Within r2SCAN, V6MoSi (space group Pm-3) is found to have a theoretical bandgap energy of 0.00 eV.

Within r2SCAN, YAgSSe (space group P21) is found to have a theoretical bandgap energy of 1.42 eV.

Rb2AgAuH6 (1 0 0) (space group I4/mmm) (5.8 Å thick) was studied in WC, where its theoretical bandgap energy equals 3.04 eV.

Within HSE06, Pb3Sn2SeTe4 (space group Imm2) is found to have a theoretical bandgap energy of 0.60 eV.

Within PBEsol+D3, Hg3Se2Te (space group P3m1) is found to have a theoretical bandgap energy of 0.00 eV.

BaSr3Si4O12 (space group C2) was studied in HSE06, where its theoretical bandgap energy equals 6.32 eV.

Within HSE06, cesium europium chloride (space group Pm-3m) is found to have a theoretical bandgap energy of 2.93 eV. Experiment gives CsEuCl3 (P4/mbm) an optical gap of 2.91 eV (powder, diffuse reflectance).

Within PBEsol, Ga2SiS (space group I-42d) is found to have a theoretical bandgap energy of 1.27 eV.